Within r²SCAN+rVV10, triclinic Y2Te5O13 (P-1, triclinic) is found to have an Y 4d orbital occupancy per atom of 1.1, an Y 4d-band center vs. VBM (occupied states) of -3.27 eV, a Te 5s orbital occupancy per atom of 1.4, a Te 5s-band center vs. VBM (occupied states) of -8.02 eV, a Te 5p orbital occupancy per atom of 1.9 and a Te 5p-band center vs. VBM (occupied states) of -4.24 eV.
Negative charge carriers (e⁻) in trigonal Tl2SnF6 (P-3m1, trigonal) was studied in HSE06 + SOC, where its thermopower S with 1e+18 carriers/cm³ at 600 K equals -575 μV K⁻¹, its thermopower S with 1e+19 carriers/cm³ at 600 K equals -378 μV K⁻¹, its thermopower S with 1e+20 carriers/cm³ at 600 K equals -191 μV K⁻¹ and its thermopower S with 1e+21 carriers/cm³ at 600 K equals -63 μV K⁻¹.
Within HSE06, rhombohedral Sr2Au3Pb (R-3m, rhombohedral) is found to have a softest optical mode frequency at q = 0 (negative if unstable) of 34.30 cm⁻¹.
Within r²SCAN+rVV10, triclinic C20H18I4N4O2 (P-1, triclinic) is found to have an electron effective mass m* of 0.14 m₀.
tetragonal Zr4IrBi2 (I4/mcm, tetragonal) was studied in r2SCAN, where its imaginary dielectric function ε2 (interband only) at 0.5 eV equals 36, its imaginary dielectric function ε2 (interband only) at 0.75 eV equals 36, its imaginary dielectric function ε2 (interband only) at 1 eV equals 26, its imaginary dielectric function ε2 (interband only) at 1.25 eV equals 26, its imaginary dielectric function ε2 (interband only) at 1.5 eV equals 24 and its imaginary dielectric function ε2 (interband only) at 2 eV equals 20.
Within PBEsol+SOC, orthorhombic PtCo2PdNi4 (Pmmm, orthorhombic) is found to have a magnetic moment of 0.87 μ_B/atom.
Within r²SCAN with HSE06 band edges, Ni on Ag's site in Ag3NSeO3 (R3c) is found to have a charge-state transition level (0/1+) referenced to the VBM of 1.37 eV and a donor ionization energy (0/1+) of 0.48 eV.
Within r2SCAN, orthorhombic La2Pt5Ga4 (Fmmm, orthorhombic) is found to have a ρλ product along the least favorable axis of 33.1 ×10⁻¹⁶ Ω m².
Fm-3m YB12(100) on 4H SiC(11-20) was studied in r²SCAN+rVV10 with HSE06 band edges (remark: this method failed a lab check: a barrier's change between two metals on one substrate), where its Schottky barrier Φn equals 1.66 eV and its Schottky barrier Φp equals 1.48 eV.
Within r2SCAN, monoclinic TaV5C3 (C2/m, monoclinic) is found to have a shortest V–C distance of 1.98 Å and a shortest Ta–C distance of 2.07 Å.
hexagonal SmPO4 (samarium phosphate) (P6_422, hexagonal) was studied in r2SCAN, where its formation energy equals -3.24 eV atom⁻¹. When SmPO4 (monazite, P21/c) is measured, the formation enthalpy is -1966 kJ/mol (powder, 298.15 K, high temperature drop solution calorimetry).
Br_Te (2-fold site) in monoclinic Al5Sb3Te3 (Pm, monoclinic) (1/9 substitution) was studied in PBEsol, where its calculated largest energy gap near the Fermi level equals 1.043 eV and its calculated ε(lowest unoccupied) − ε(highest occupied) equals 0.000 eV.
rhombohedral Ba2NiGa (R3m, rhombohedral) was studied in r²SCAN+rVV10, where its magnetic moment equals 0.00 μ_B/atom.
Co5GaAl4 (P4/mmm) was studied in r2SCAN, where its ρλ product along the least favorable axis equals 27.1 ×10⁻¹⁶ Ω m².
an AlAs0.6875P0.3125/MgS0.875Te0.125 heterostructure, coherently strained to (110)-oriented Ge was studied in HSE06 + SOC (remark: this method failed a lab check: barrier for electrons), where its conduction band offset ΔEc (positive if lower in AlAs0.6875P0.3125) equals 0.252 eV.
orthorhombic CdGaAlSiAs4 (P222_1, orthorhombic) was studied in r²SCANh, where its calculated direct gap Eg^dir equals 1.23 eV, its calculated fundamental gap including spin–orbit effects equals 1.14 eV, its crystallographic density Dx equals 4.79 g/cm3 and its formation energy with respect to competing phases equals 39 meV atom⁻¹.
Na3Pm2AcS6 (C2/m) was studied in r²SCAN+rVV10, where its shortest Pm–S distance equals 2.83 Å, its shortest Na–S distance equals 2.87 Å and its shortest Ac–S distance equals 2.95 Å.
Within r2SCAN, orthorhombic TiPt (Cmcm, orthorhombic) is found to have a mean Bader effective charge QB of Ti of 1.58 e and a mean Bader effective charge QB of Pt of -1.58 e.
Within r2SCAN, Ce2HTe2F (P-6m2) is found to have a Vzz(H) of -0.30 ×10²¹ V/m², an EFG asymmetry parameter η at the H site of 0.01, a magnitude of the H quadrupole coupling constant of 0.021 MHz, a highest H NQR frequency of 0.016 MHz, a Vzz(Te) of 8.00 ×10²¹ V/m² and an EFG asymmetry parameter η at the Te site of 0.00.
Cs2AgHoCl6 (Fm-3m) was studied in r²SCAN+rVV10, where its volume equals 29.7 A^3/atom.
Within r2SCAN, Al5As3Se3 (Pmm2) is found to have a softest optical mode frequency at q = 0 (negative if unstable) of 53.12 cm⁻¹, a mean κ_lat (T = 300 K) of 16.23 W m⁻¹ K⁻¹ and a mean phonon thermal conductivity κph at 300 K, excluding phonon-isotope scattering of 17.09 W m⁻¹ K⁻¹.
Within r²SCAN+U, triclinic AgNi(SO4)F (P-1, triclinic) is found to have a ΔE to next VB (same spin) of 0.00 eV.
Within r²SCAN+U shifted to the HSE06 gap, monoclinic LiCeP4O12 (lithium cerium tetraphosphate) (C2/c, monoclinic) is found to have a n∞ of 1.56, an optical dielectric constant of 2.43, a n(589 nm) of 1.57, a long-wavelength birefringence of 0.027, a Δn(589 nm) of 0.027 and a Vd of 97.
rhombohedral MgHgF2 (R-3m, rhombohedral) was studied in HSE06, where its density of electronic states g(E) within roughly 0.4 eV on either side of the Fermi level equals 0.059 states/eV per atom.